DFT results

formula & method & direction-averaged CLTE (PBEsol, full QHA, T = 300 K) [10⁻⁶/K] & fraction of the positive expansion contribution compensated by NTE modes (mode Grüneisen parameter γ$_i$ < 0) at 300 K, calculated with PBEsol [%] & PBEsol linear thermal expansivity along the direction of lowest expansion at 300 K [10⁻⁶/K] & maximum linear thermal expansion coefficient over all directions at 300 K (PBEsol) [10⁻⁶/K] & observed \\
\hline
calcite LuBO$_3$ & GGA-PBEsol & 3.6 & 18 & -1.0 & 12.6 & linear thermal expansion coefficient = -0.33 10⁻⁶/K (in the basal plane, 293 K, high-temperature powder XRD) \\